Simulation summary

Crystal  Space group  System  observed  Functional  V/N [Å³/atom]
monoclinic MgIr<sub>2</sub>Zn  #12  -  -  r2SCAN  14
Zr3Hf2TiGe2P  Amm2  Amm2 order with 33% unlike pairs  -  MACE-MPA-0 (machine-learned potential)  18
V3O8  Cmmm  -  V3O8 (C2/m): volume 12.51 Å³/atom (diffraction)  r2SCAN  12
Cu3Au-type PtCu<sub>3</sub>  -  -  -  HSE06  13
monoclinic Co<sub>3</sub>Pt  #12  -  -  r2SCAN  12
rhombohedral Sc<sub>4</sub>CdCu<sub>2</sub>Zn  #166  (0001) plane strained biaxially by -1.5%  -  HSE06  19
tetragonal GaP  #136  -  GaP (F-43m): volume 20.24 Å³/atom (diffraction)  MACE-MPA-0 (machine-learned potential)  22
orthorhombic KAuNpSe<sub>3</sub>  #63  -  -  r2SCAN+rVV10  27
monoclinic Cu<sub>2</sub>In<sub>2</sub>STe<sub>3</sub>  #5  -  -  HSE06  28
tetragonal Sc<sub>4</sub>O<sub>3</sub>  #139  -  -  PBEsol  13
orthorhombic Pm<sub>2</sub>UO<sub>6</sub>  #71  -  -  r2SCAN  13
Y2PdGeSi  C2/m  -  -  r2SCAN  20